Ta's first ionization energy is 7.55 eV. W has a first ionization energy of 7.86 eV. Re's first ionization energy is 7.83 eV. For Os, the first ionization energy is 8.44 eV.